Computed values

Crystal, Space group, System, experimental value, Functional, Remark, Result
ordered Sr0.25Ca1.75Ni, #1, -, -, DFT (PBEsol), -, cell volume per atom 28.4 Å³/atom
TlBaPS4, #11, -, -, r2SCAN+rVV10, -, hull distance 0.0 meV/atom; atomization energy per atom 4.05 eV atom⁻¹; crystal density 4.45 g/cc; energy of formation including the spin-orbit interaction -1.111 eV atom⁻¹
Ca3GaN3, R3m, -, -, r2SCAN shifted to the HSE06 gap, -, long-wavelength refractive index 2.25; high-frequency dielectric constant 5.07; index of refraction n for 589 nm light 2.39; long-wavelength refractive-index anisotropy 0.188; refractive-index anisotropy at 589 nm 0.250; photon energy at which the direct absorption coefficient reaches 1 μm⁻¹ 2.70 eV
C4H5AgN4S2, #2, electrons, -, r2SCAN + SOC, -, Seebeck coefficient α for a doping density of 1e+18/cm³ at room temperature -675 uV/K; Seebeck coefficient α for a doping density of 1e+19/cm³ at room temperature -477 uV/K; Seebeck coefficient α for a doping density of 1e+20/cm³ at room temperature -279 uV/K; Seebeck coefficient α for a doping density of 1e+21/cm³ at room temperature -87 uV/K
Co2AlSi2, P-3m1, "Mg substituting for Si, 25% Mg", -, DFT-LDA, -, average DOS within approximately ±0.4 eV of the Fermi level 0.613 states/eV per atom
CaCuF4, #140, absolute temperature 300 K, -, r2SCAN meta-GGA, -, 50% thermal conductivity accumulation frequency 60 cm⁻¹; 90% thermal conductivity accumulation frequency 218 cm⁻¹
Ba5(BO3)3Br, #20, -, -, r2SCAN meta-GGA, -, modulus of elasticity in shear 21.3 GPa; Young modulus 57.7 GPa; Poisson's ratio 0.35; crystal density 4.96 g/cc; bulk modulus B 64.6 GPa; universal anisotropy index A^U 0.31
Cs2FeSe2, #72, -, -, r2SCAN + SOC, -, μ_orb of Fe (spins ∥ c) 0.063 μB; orbital moment μ_L of Fe for spins parallel to the a axis 0.061 μB
Ca3SeTe2, #71, -, -, DFT (PBEsol), doubtful, effective mass of electrons 0.36 mₑ
GeSi2, I41/amd, "(110) surface, 9.6 Å film, hydrogen-capped", -, DFT (PBEsol), -, CBM depth below vacuum 3.72 eV
Pd3Cu7, C2/m, -, -, r2SCAN meta-GGA, -, "plasma frequency 6.11 eV; v_F,rms 7.65 ×10⁵ m/s; resistivity–mean free path product (ρλ) 10.8 ×10⁻¹⁶ Ω m²; minimum unscreened plasma frequency 5.69 eV; plasma frequency along the direction where it is highest 6.56 eV; resistivity–mean free path product along the best axis 9.34 ×10⁻¹⁶ Ω m²"
NaCeP4O12, #14, -, -, r2SCAN+U, -, hull distance 0.0 meV/atom; crystal density 3.32 g/cc
P-4m2 Ga2AsP(112) [zincblende (110)] on F-43m SiC(110), -, -, -, r2SCAN+rVV10 with HSE06 band edges, -, barrier height for holes going from the film to the substrate 0.99 eV; barrier height for electrons going from the substrate to the film 0.53 eV
2H-MoS2, -, Se–vacancy complex (Se(S)–V(Mo)), -, HSE06 hybrid DFT, -, "pairing energy (p-type limit, E_F = E_v, energy cost of separating the pair) 0.18 eV; pairing energy (E_F = E_v + E_g/2, energy cost of separating the pair) 0.13 eV; pairing energy (neutral pair from neutral constituents, energy cost of separating the pair) 0.18 eV"
BaAg2SnSe2S2, #5, holes, -, HSE06 + SOC, -, Seebeck coefficient α for a doping density of 1e+18/cm³ at 900 K 528 uV/K; Seebeck coefficient α for a doping density of 1e+19/cm³ at 900 K 333 uV/K; Seebeck coefficient α for a doping density of 1e+20/cm³ at 900 K 154 uV/K
NiAsO2, P1, spins alternating (110) planes, -, r2SCAN meta-GGA, -, net spin moment 0.00 μ_B/atom
(023)-oriented SrGa2S4 surface, #66, "half a plane of Ga2S2 termination above S, from the bulk band edges", -, HSE06 hybrid DFT, -, CBM depth below vacuum 2.85 eV
rocksalt ZrN, #225, uniaxial strain ∥ [001]: -2.4%, unstrained ZrN (Fm-3m): volume = 11.99 Å³/atom (diffraction), HSEsol, -, cell volume per atom 11.5 Å³/atom
La2O2Se, #194, -, -, r2SCAN meta-GGA, -, calculated a_V (lowest direct gap) -2.32 eV; bulk modulus B 97.7 GPa
ordered Sr0.5Ca0.5Te, #123, -, -, r2SCAN + SOC, -, valence-band split-off energy 0.86 eV; hole-band spin splitting 0.00 meV; coefficient α of the SOC-induced valence-band spin splitting 0.00 eV Å; CB spin splitting 0.00 meV; linear spin-splitting coefficient of the conduction band 0.00 eV Å
ScTiIn2, P4/mmm, -, -, r2SCAN meta-GGA, -, number of 3d electrons per scandium atom in filled states 1.9; band center ε_3d − E_F of occupied Sc states -1.66 eV; number of 3d electrons per titanium atom in filled states 2.9; band center ε_3d − E_F of occupied Ti states -1.38 eV; number of 5s electrons per indium atom in filled states 1.1; band center ε_5s − E_F of occupied In states -6.11 eV
(100)-oriented La4Sb3 surface, #220, half a plane of Sb termination above 2 La, -, r2SCAN+rVV10, -, specific surface energy 1.10 J m-2
monticellite (CaMgSiO4), #62, -, linear thermal expansion coefficient = 10.8 10⁻⁶/K (monticellite), r2SCAN meta-GGA, -, "proportion of the positive part of the thermal expansion coefficient α at room temperature cancelled by phonons with Grüneisen parameter γ < 0, from the r2SCAN functional 0.00 %; r2SCAN full-QHA average linear CTE at room temperature 9.5 ppm/°C; absolute deviation from 5 × 10⁻⁶/K of the average CLTE between 300 and 1000 K, calculated with r²SCAN 5.87 ppm/°C"
Cu3PS4, Pmn21, -0.8% biaxial strain in the (001) plane, -, r2SCAN meta-GGA, -, "frequency of the lowest Γ-point optical mode (negative values denote imaginary frequencies) 67.90 cm⁻¹; orientationally averaged electronic relative permittivity ε_r,∞ 8.668; directionally averaged long-wavelength refractive index 2.944"
CaVF6, #2, -, -, r2SCAN+U, -, magnetic Curie temperature 0.66 K; mean-field transition temperature T_MF 0.87 K; Weiss constant θ 0.87 K; energy span of the magnon dispersion 0.72 meV; stiffness constant D in the magnon dispersion E = Dq² 2.1 meV Å²; exchange stiffness constant 0.01 pJ/m
C40 VSi2, -, "neutral Si vacancy (Vac(Si)), Si-rich growth conditions", -, r2SCAN meta-GGA, -, unrelaxed E_form 2.66 eV
fcc Ar, -, -, band gap = 14.2 eV (exciton series limit in absorption and reflection), HISS, -, calculated E_gap 11.06 eV
BaIn2Sn2, #139, -, -, r2SCAN meta-GGA, -, interband ε_2 at 3 eV 15; interband ε_2 at 5 eV 3.8
4H-Ge, -, uniaxial strain ∥ [11-20]: -0.8%, -, SG4, -, frequency of the lowest Γ-point optical mode (negative values denote imaginary frequencies) 40.12 cm⁻¹
Mg5AuIn, #123, -, -, r2SCAN meta-GGA, -, interband ε_2 at 0.5 eV 47; interband ε_2 at 0.75 eV 47; interband ε_2 at 1 eV 25; interband ε_2 at 1.25 eV 30; interband ε_2 at 1.5 eV 33; interband ε_2 at 2 eV 25
NbWNi14, P4/mmm, -, -, r2SCAN meta-GGA, -, magnetic polarization J 0.25 T; P(E_F) -81 %
AgMgBr3, #162, -, -, r2SCAN+rVV10, -, effective mass of electrons 0.34 mₑ